Computed values

MoSSe (space group Cm), +2.25% biaxial strain in the (100) plane
functional: HSE06+D3(BJ)
theoretical E_g: 1.00 eV
experiment: MoSSe (P3m1): optical gap 1.78 eV (film, 1 layer, 0 K, photoluminescence of the neutral exciton)

Cs₂AgCl (space group P4/mmm)
functional: HSE06
theoretical E_g: 0.89 eV

RbAg₄Br₇ (space group Immm)
functional: r2SCAN+rVV10
theoretical E_g: 0.00 eV

W2CoAg (space group Pmm2), at 6 GPa
functional: mTASK
theoretical E_g: 0.00 eV

CdZn₂Se₃ (space group P31m), (101̄0)-oriented surface, 12.2 Å film
functional: HSE12s+SOC
theoretical E_g: 2.51 eV

Nb2Be3Si (space group R-3m)
functional: r2SCAN
theoretical E_g: 0.00 eV

Tl₄CaCd₃F₁₂ (space group Im3̄m)
functional: HSE06
theoretical E_g: 5.38 eV

In₂SnGeTe₄ (space group P2/m)
functional: PBEsol
theoretical E_g: 0.00 eV

BaSrMgTe₃ (space group Pnma)
functional: HSE06
theoretical E_g: 2.26 eV

Bi2ScAlO6 (space group R-3)
functional: r2SCAN
theoretical E_g: 3.14 eV

Y₄Ni₃Cu (space group Pmm2)
functional: r2SCAN
theoretical E_g: 0.00 eV

β-TaNO (space group P21/c)
functional: HSE06
theoretical E_g: 3.11 eV
experiment: band gap 2.25 eV (powder, optical)

Cs₆OTe₂ (space group Fm3̄m)
functional: HSE06
theoretical E_g: 2.57 eV

KSnMoF₆ (space group P3)
functional: HSE06
theoretical E_g: 4.08 eV

Au3SbS3 (space group R3c)
functional: HSE06
theoretical E_g: 1.74 eV

MgZn₄S₅ (space group P3m1)
functional: HSE06
theoretical E_g: 3.39 eV

Zn3In2O6 (space group R3m), +1.5% biaxial strain in the (0001) plane
functional: r2SCAN0
theoretical E_g: 3.28 eV
experiment: unstrained Zn3In2O6 (lamellar, wurtzite-type ZnO slabs interspersed with InO3 lamella, R-3m): band gap 2.6 eV

Yb2H3Br (space group P-3m1)
functional: HSE06
remark: 4f levels left out
theoretical E_g: 2.48 eV

selenium(VI) oxide (space group Pnna)
functional: HSE06
theoretical E_g: 2.81 eV

NiFeTa₄O₁₂ (space group Cmmm)
functional: HSE06
theoretical E_g: 2.52 eV

Ta₂Ru₃Pt₂ (space group C2/m)
functional: r2SCAN
theoretical E_g: 0.00 eV

Ba₃In₂F₁₂ (space group P4/mbm)
functional: GW (G₀W₀@r2SCAN)
theoretical E_g: 8.90 eV

Na₃Sr(BO₃)₂ (space group P3̄m1)
functional: HSE06
theoretical E_g: 0.00 eV

NaCmCl₄ (space group P1̄)
functional: HSE06
theoretical E_g: 5.85 eV

Zr₃IrCoNiAl₃ (space group P6̄2m)
functional: HSE06
theoretical E_g: 0.00 eV

NdSiBr (space group P3̄m1)
functional: HSE06
remark: 4f levels left out
theoretical E_g: 0.00 eV

YBiO₃ (space group R3̄)
functional: HSE06
theoretical E_g: 4.55 eV
experiment: YBiO3 (defective fluorite-type cubic, Fm-3m): smallest direct gap 3.6 eV (film, spectroscopic ellipsometry and optical transmission)

Pb₄CdSTe₄ (space group R3m)
functional: HSE06
remark: doubtful: the k-points may have missed a band edge, or a crossing of bands
theoretical E_g: 0.97 eV

CuCd₂InSe₄ (space group Cm), +2% biaxial strain in the (010) plane, other dimensions held
functional: r2SCAN+rVV10
theoretical E_g: 0.00 eV
experiment: unstrained CuCd2InSe4 (alloy, F-43m): band gap 1.05 eV

AgNbCl₆ (space group C2/m)
functional: HSE06
theoretical E_g: 2.22 eV

rhombohedral BiFeO3 (space group R3c), -2% biaxial strain in the (0001) plane
functional: SCAN+rVV10
theoretical E_g: 1.80 eV

Ga2Sb2NP3 (space group P3m1)
functional: PBEsol
theoretical E_g: 0.00 eV